HSE06 gives antiperovskite Sr3SnO a volume of 27 Å³ per atom.
r2SCAN+rVV10 predicts that monoclinic Pb3Br5Cl in C2/m has a volume of 37 Å³ per atom.
r2SCAN+rVV10 predicts that triclinic C6H20FeN14O8 in P-1 has a volume of 9 Å³ per atom. Experimentally, it has a volume of 9.62 Å³/atom (120 K, diffraction).
r2SCAN+U predicts that monoclinic MgTi23O40 in Cm has a volume of 12 Å³ per atom.
r2SCAN+SOC predicts that trigonal LaAuZnSb2 in P3m1 has a volume of 28 Å³ per atom.
LDA predicts that tetragonal Cs2MoOF5 in I4mm (-2.4% equibiaxial strain in (001)) has a volume of 18 Å³ per atom.
r2SCAN predicts that orthorhombic Mg6Ag5In in Immm has a volume of 19 Å³ per atom.
r2SCAN+D3(BJ) gives tetragonal AgCuSc2S4 in I-42m a volume of 22 Å³ per atom.
AM05 predicts that trigonal Ni2RhAl3 in P3m1 has a volume of 13 Å³ per atom.
HSE06 predicts that orthorhombic Sc6AlN7 in Immm (+0.8% equibiaxial strain in (001)) has a volume of 11 Å³ per atom.
r2SCAN predicts that LaAu4Al in Cmmm has a volume of 20 Å³ per atom.
PBEsol gives orthorhombic AuGe4 in Ccce (+1.2% equibiaxial strain in (010)) a volume of 19 Å³ per atom.